Calculated properties

When a Ru6WTi5(001) slab in Immm (t_film = 12.9 Å) is calculated with GGA-PBEsol, the WF is 4.59 eV.
We ran r²SCAN on AlIr4Sc3 in Pmmm and found that its imaginary part of the interband dielectric function at 3 eV is 9.5 and its imaginary part of the interband dielectric function at 5 eV is 17.
When PtAgMg2Sb2 in P-4m2 is calculated with GGA-PBEsol, the cell volume per atom is 21.5 Å³/atom.
When C16H32CoN2O16P4 in P-1 is calculated with r2SCAN+rVV10, the mean local plus induced spin moment per Co atom is 3 μ_B.
When NbAlO4 in Pnc2 (+0.8% [100] uniaxial strain) is calculated with r²SCAN, the min. optical phonon freq. at Γ (imag. as negative) is 148.8 cm-1.
When Ti3Sc5N8 in R-3m is calculated with r²SCAN, the S11 + S12 at 0 K is 1.84 1/TPa, the elastic compliance constant s13 at T = 0 K is -0.42 1/TPa and the elastic compliance constant s33 at T = 0 K is 2.23 1/TPa.
We ran r²SCAN on Co4Pt3 in Cmmm and found that its bulk modulus B0 is 228 GPa.
When Au(111) on a K2S3(010) substrate is calculated with r2SCAN+rVV10 (remark: this method failed a lab check: work of separation), the work per unit area to separate the interface into two free surfaces is 0.654 J/m².
When rock-salt NbC in Fm-3m (+0.75% uniaxial strain along [111]) is calculated with r²SCAN, the min. optical phonon freq. at Γ (imag. as negative) is 505.7 cm-1.
When LiBC in I4/mcm is calculated with HSE06, the theoretical minimum direct band gap is 1.83 eV.
When amorphous Si93O7 at 2.376 g/cm³ is calculated with r²SCAN (remark: a learned potential made the glass), the dielectric constant κ (static) is 16.446.
When CdPbAg2F6 in P21/c is calculated with r²SCAN, the average partial charge on silver by Bader partitioning is 0.77 e, the average partial charge on lead by Bader partitioning is 1.61 e, the average partial charge on cadmium by Bader partitioning is 1.49 e and the average partial charge on fluorine by Bader partitioning is -0.77 e.
We ran r²SCAN on BaV2Sb2 in P21/m (remark: the magnetic order is undecided) and found that its maximum local magnetic moment is 1.67 μ_B, its magnetisation μ0M is 0.07 T and its abs(P(EF)) is 58 %.
When C28H20CuN6O8S2 in P-1 is calculated with r2SCAN+rVV10, the hull distance is 314 meV per atom, the crystal binding energy relative to isolated atoms is 5.15 eV per atom and the theoretical density is 1.66 g/cc.
We ran r²SCAN on IrZnIn4 in I4/mcm and found that its average Bader volume per Ir atom is 22.9 Å³, its average Bader volume per Zn atom is 15.3 Å³ and its average Bader volume per In atom is 21.6 Å³.
We ran r²SCAN on a c-BN(110) slab (half a layer of BN termination above BN, from the bulk band edges) and found that its E_vac − E_CBM is 1.62 eV. In experiments on BN (cubic, F-43m), the surface electron affinity is -0.3 eV.
We ran B3LYP on chalcopyrite SnZnAs2 and found that its isotropic shear modulus is 33.9 GPa, its E_iso is 83.6 GPa, its isotropic Poisson's ratio is 0.232, its elastic constant C11 is 82.7 GPa, its elastic constant C12 is 36.2 GPa and its elastic constant C13 is 36.3 GPa. In the lab, it shows a Young's modulus of 97.7 GPa.
When LuTmCs2O4 in P-3m1 is calculated with HSE06 (remark: 4f levels left out), the theoretical electronic band gap is 4.06 eV.
When a MgSi2B12(001) slab in Pnma (MgB6 termination above Si, from the bulk band edges) is calculated with HSE06, the surface IP is 5.62 eV.
We ran PET-OMAD-S (machine-learned potential) on CrVO4-type GaPO4 (remark: without LO-TO splitting) and found that its highest phonon wavenumber at q = 0 (without LO–TO splitting) is 1135 cm-1.
When Ti3Mg5 in Pmmm is calculated with r²SCAN, the density of states N(E) averaged over approximately EF ± 0.2 eV is 0.611 states/eV per atom, the spin polarization near EF is 6.14 % and the largest atomic spin magnetic moment is 0.886 μ_B.
When Na6P4O10·4H2O in P-1 is calculated with r²SCAN, the bulk modulus B0 is 41 GPa.
When CaSr2Se3 in Immm is calculated with r2SCAN+rVV10, the effective mass of electrons is 0.40 m₀.
We ran r2SCAN+rVV10 on Fm-3m CaTe(100) on Fm-3m NaBr(100) and found that its work per unit area to separate the interface into two free surfaces is 0.24 J/m², its shortest nearest-neighbour distance across the interface is 3.14 angstrom and its interfacial dipole is 0.69 eV.
When electrons in SrCaCr2O8 in I-4m2 is calculated with HSE06 with spin–orbit coupling, the maximum PF/τ at 300 K is 4.6 ×10¹⁰ W/(m K² s), the maximum PF/τ at 600 K is 12 ×10¹⁰ W/(m K² s) and the maximum PF/τ at 900 K is 19 ×10¹⁰ W/(m K² s).
We ran HSE06 on Al on Si's site next to Si on N's site in beta-Si3N4 in P63/m (remark: Al_Si–Si_N(+4) may not be converged) and found that its total spin moment for q = +4 is 0 μ_B.
When LaRuIr2Ga4 in R-3m is calculated with r²SCAN, the R(450 nm) is 48 %, the R(550 nm) is 45 %, the R(633 nm) is 49 % and the R(650 nm) is 50 %.
When ZrMnO3 in R-3 is calculated with r2SCAN+U, the Néel temperature is 11 K, the T_MFA is 28 K and the Weiss temperature is -57 K.
We ran r²SCAN on Ga5N2As3 in R3m (P = 12 GPa) and found that its volume change is -9.908 %.
We ran HISS on Cd3GeI8 in R-3m (biaxially strained by +0.5% in the (0001) plane) and found that its theoretical min. direct gap is 3.501 eV.
We ran r2SCAN+U on Ni2SiO4 in Pnma and found that its modulus of rigidity is 80.7 GPa, its Young's modulus of elasticity is 208 GPa, its Poisson's ratio (μ) is 0.29, its theoretical density is 4.89 g/cc, its incompressibility K is 160 GPa and its universal elastic anisotropy (AU) is 0.13. As measured, Ni2SiO4 (Pnma) has a shear modulus of 79.5 GPa (Brillouin spectroscopy), a Poisson's ratio of 0.29 (olivine, single crystal, 298 K, Hill average of single-crystal constants, Brillouin scattering), a density of 4.921 g/cm³ (olivine, from X-ray cell) and a bulk modulus of 164.5 GPa (Brillouin spectroscopy).
When NiSc2Mg2 in I4/mmm (biaxially strained by -1% in the (001) plane) is calculated with HSE06, the min. optical phonon freq. at Γ (imag. as negative) is 115.1 cm-1.